DFT results

* (1 0 1)-oriented MnP-type FeAs surface (space group Pnma), As termination above Fe2As: DFT (r2SCAN) displacement of surface arsenic atoms away from the middle of the slab 0.04 Å
* CsKBe2Br6 (space group Cm): HSE06+BSE ground-state direct-exciton binding energy 0.701 eV, lowest dipole-allowed exciton energy 5.047 eV, real part of the complex refractive index at 589 nm with excitonic effects 1.861
* Ti2MoSn (space group P4/mmm): PBEsol+DMFT long-time d-shell moment in the paramagnet (maximum over sites) 0.095 μ_B, maximum short-time (τ = 0) d-shell moment 1.706 μ_B, quasiparticle mass renormalisation 1.170
* GdPdP (space group P6_3/mmc): DFT (r2SCAN) site-projected magnetic moment of Gd 7.06 μ_B, site-projected magnetic moment of Pd -0.04 μ_B, site-projected magnetic moment of P -0.06 μ_B
* AuCdAlTe3 (space group Cm): DFT-PBEsol polycrystalline shear modulus in the Voigt-Reuss-Hill approximation 16.80 GPa, VRH Young's modulus 45.32 GPa, Poisson's ratio (Voigt–Reuss–Hill average) 0.349, longitudinal sound velocity v_l (polycrystalline) 3.363 km/s, S-wave velocity of the polycrystalline material 1.621 km/s, Θ_D (elastic) 172.4 K
* Fm-3m Ac(100) on top of R-3m NaInSe2(10-14): r2SCAN+rVV10 (remark: this method failed a lab check: work of separation) work of separation per unit area 1.56 J/m^2
* C6H4F8N2O6 (space group P-1), (100) biaxial strain, ε = -0.8%: HISS theoretical E_g (direct) 7.341 eV
* MgHf2O5 (space group Cmcm), Pm_Mg center: r2SCAN with HSE06 band edges (remark: 4f levels left out) ε(2-/1-) − E_v 5.83 eV, E_c − ε(2-/1-) 0.62 eV, ε(3-/2-) − E_v 6.22 eV, E_c − ε(3-/2-) 0.24 eV
* γ-TeO2 (space group P212121), -3.6% uniaxial strain along [100]: DFT-PBEsol lowest zone-center optical phonon frequency (negative if imaginary) 58.00 cm⁻¹, average electronic part of the relative permittivity 5.729, n_avg (long-wavelength limit, mean over directions) 2.393; vs experimental value: unstrained TeO2 (P41212): refractive index 2.27 (at 633 nm); unstrained TeO2 (alpha, tetragonal paratellurite, P41212): electronic permittivity 5.38 (single crystal, along c, 300 K, FT-IR reflectance)
* K2C2O4·H2O (space group C2/c): hybrid DFT (HSE06) optical permittivity ε_opt 2.22, index of refraction 1.49, birefringence Δn 0.110, below-bandgap Fresnel reflectance 0.039, electronic dipole polarizability 9.61 Å³ per formula unit
* BaSO3 (space group Pm): DFT (r2SCAN) (remark: signs depend on the cell's orientation) ionic contribution to the electro-optic coefficient r11 1.12 pm/V, ionic contribution to the electro-optic coefficient r62 -1.03 pm/V, ionic contribution to the electro-optic coefficient r31 0.86 pm/V, ionic contribution to the electro-optic coefficient r53 0.76 pm/V, ionic contribution to the electro-optic coefficient r21 -0.55 pm/V, ionic contribution to the electro-optic coefficient r13 -0.30 pm/V
* Co3CuGa4 (space group P4/mmm): DFT (r2SCAN) maximum spin moment within an atomic sphere 0.81 μ_B
* monazite-type LaVO4, Si_V center: r2SCAN with HSE06 band edges (remark: further charges may be stable) ε(1-/0) − E_v 1.46 eV, E_c − ε(1-/0) 3.69 eV
* Ba5In3Ga2Sn (space group P-6m2): DFT (r2SCAN) density of electronic states at ε_F 0.28 per eV per atom
* Al5BiP4 (space group Pmm2): r2SCAN+rVV10 density ρ 3.62 g/cm3, decomposition energy (negative if stable) 50 meV/atom, atomization energy per atom 4.08 eV atom⁻¹, electronic density of states at the Fermi level N(E_F) 0.11 per eV per atom
* Mg2Ti3O8 (space group C2/m): DFT (r2SCAN) stiffness coefficient c44 84.2 GPa, stiffness coefficient c55 56.7 GPa, stiffness coefficient c66 17.9 GPa, stiffness coefficient c15 26.9 GPa, stiffness coefficient c25 -7.3 GPa, stiffness coefficient c35 -64.9 GPa
* KSnAs (space group P63mc): r2SCAN + spin-orbit coupling (remark: The undoped crystal's own electrons and holes change the coefficient by 10 μV/K or more up to 10¹⁸ per cm³ at 900 K, and the second set's often at heavier doping and lower temperature too. Those values hang on the gap, and on giving electrons and holes the same relaxation time. r2SCAN usually makes a gap too narrow. HSE06 gives these bands a gap of 0.87 eV) Seebeck coefficient S_a of the undoped material at 600 K -628 μV/K, Seebeck coefficient S_a of the undoped material at 900 K -494 μV/K, Seebeck coefficient S_c of the undoped material at 600 K 229 μV/K, Seebeck coefficient S_c of the undoped material at 900 K 233 μV/K
* Ruddlesden–Popper Sr4Ti3O10, (110) biaxial strain, ε = -1.6%: DFT (r2SCAN) out-of-plane strain normal to (110) 1.007 %
* monoclinic ZrO2 (space group P2_1/c), F_O–Cl_O: hybrid DFT (HSE06) metastable ε(3+/4+) − E_v 0.41 eV, metastable E_c − ε(3+/4+) 4.80 eV, metastable ε(2+/3+) − E_v 0.22 eV, metastable E_c − ε(2+/3+) 4.99 eV, metastable ε(1-/0) − E_v 5.17 eV, metastable E_c − ε(1-/0) 0.04 eV
* AuCuIn2Te4 (space group I-42m): DFT-PBEsol polycrystalline shear modulus in the Voigt-Reuss-Hill approximation 17.88 GPa, VRH Young's modulus 48.00 GPa, elastic stiffness coefficient c11 65.00 GPa, elastic stiffness coefficient c12 43.66 GPa, elastic stiffness coefficient c13 43.32 GPa, elastic stiffness coefficient c33 65.23 GPa
* Mn2As5P3 (space group P1): r2SCAN+rVV10 ΔE_f -0.15 eV atom⁻¹
* Rb2HgU3Se8 (space group P1): r2SCAN+rVV10 energy above the convex hull 116 meV/atom, atomization energy per atom 4.26 eV atom⁻¹, density ρ 5.89 g/cm3, DFT+SOC formation energy -1.270 eV atom⁻¹
* LiCuO (space group I4/mmm), interstitial H: r2SCAN with HSE06 band edges ZPL (h⁺ capture at q = -1) 1.61 eV, relaxation energy E_rel (hole capture, initial charge -1) 0.25 eV, PL band maximum ħω_max for radiative capture of a VBM hole in charge state -1 1.35 eV, full width at half maximum of the emission band at 300 K for hole capture at charge -1 0.33 eV
* Y2Zn12Al5 (space group R-3m): DFT (r2SCAN) real part of the relative permittivity at 633 nm -10, ε_2 at 633 nm 41
* NiPd4Pt2 (space group Cmmm): DFT (r2SCAN) average net Bader charge per Ni atom 0.35 e, average net Bader charge per Pd atom -0.06 e, average net Bader charge per Pt atom -0.05 e
* SrCaHf2N4 (space group P4mm), +1.6% biaxial strain in the (001) plane: DFT-PBEsol (remark: without LO-TO splitting) highest optical phonon frequency at Γ 753 cm⁻¹
* MnPd7As2 (space group I4/mmm): DFT (r2SCAN) real part of the relative permittivity at 633 nm -4.1, ε_2 at 633 nm 21
* BaZn2GeSi (space group I4mm): DFT (r2SCAN) V_zz(Si) 2.62 ×10²¹ V/m², Si-site field-gradient asymmetry parameter 0.00
* Sn2Ge5Pb (space group R3m): DFT-PBEsol lowest zone-center optical phonon frequency (negative if imaginary) 26.46 cm⁻¹
* MnAl3 (space group P63/mmc): DFT (r2SCAN) modulus of rigidity 66 GPa, E-modulus 160 GPa
* In2CF2 (space group R-3m): rev-vdW-DF2 average volume per atom 14.6 Å³/atom
* Cs2LiPO4 (space group Cmc2_1): DFT (r2SCAN) ΔE_f -2.45 eV atom⁻¹